Q: What does r²SCAN give for monoclinic ZnGa6Al in C2/m?
A: The cell volume per atom is 17.9 Å³ per atom.

Q: What does BEEF-vdW give for monoclinic Ba2Nb2O7 in C2/m (under 12 GPa pressure)?
A: The cell volume per atom is 14.9 Å³ per atom.

Q: What does r²SCAN give for tetragonal Mg3IrAu2 in P4/mmm?
A: The cell volume per atom is 16.5 Å³ per atom.

Task: estimate the r²SCAN result for monoclinic La2Pt6P in C2/m.
Answer: cell volume per atom 18.7 Å³ per atom

Task: estimate the r²SCAN result for monoclinic PbTaF7 in P21/m.
Answer: cell volume per atom 13.5 Å³ per atom

Q: What does LDA give for tetragonal K2Na2OSe in P4mm ((100)-plane biaxial strain: +0.8%)?
A: The cell volume per atom is 20.9 Å³ per atom.

Q: What does r2SCAN+U+rVV10 give for rhombohedral YCu3CrTc3O12 in R-3?
A: The cell volume per atom is 10.3 Å³ per atom.

Q: What does r²SCAN give for In4BiSb3 in I4mm (remark: doubtful: it relaxed to a cell whose proportions differ from the given one's by over 8%)?
A: The cell volume per atom is 30.5 Å³ per atom.

Task: estimate the r²SCAN result for hexagonal YAg2In in P63/mmc.
Answer: cell volume per atom 21.9 Å³ per atom
In the lab, YAg2In (Fm-3m) shows a volume of 20.66 Å³/atom (diffraction).

Q: What does HSE06 give for hexagonal TaZn5 in P-62m?
A: The cell volume per atom is 15.1 Å³ per atom.

Q: What does PET-OMAD-S (machine-learned potential) give for tetragonal BaZrN2 in P4/nmm (uniaxial strain ∥ [001]: +1.5%)?
A: The cell volume per atom is 18.0 Å³ per atom.

Task: estimate the r²SCAN result for V13W3 in Amm2.
Answer: cell volume per atom 13.8 Å³ per atom

Task: estimate the r²SCAN result for orthorhombic NbVPt2 in Cmmm.
Answer: cell volume per atom 15.3 Å³ per atom

Q: What does r²SCAN give for orthorhombic YPtSi in Pnma?
A: The cell volume per atom is 18.6 Å³ per atom.

Task: estimate the r²SCAN result for orthorhombic La2Ir2Cu in Immm.
Answer: cell volume per atom 21.4 Å³ per atom

Q: What does r²SCAN give for monoclinic Ca2LaYGa4Ge4 in C2/m?
A: The cell volume per atom is 22.7 Å³ per atom.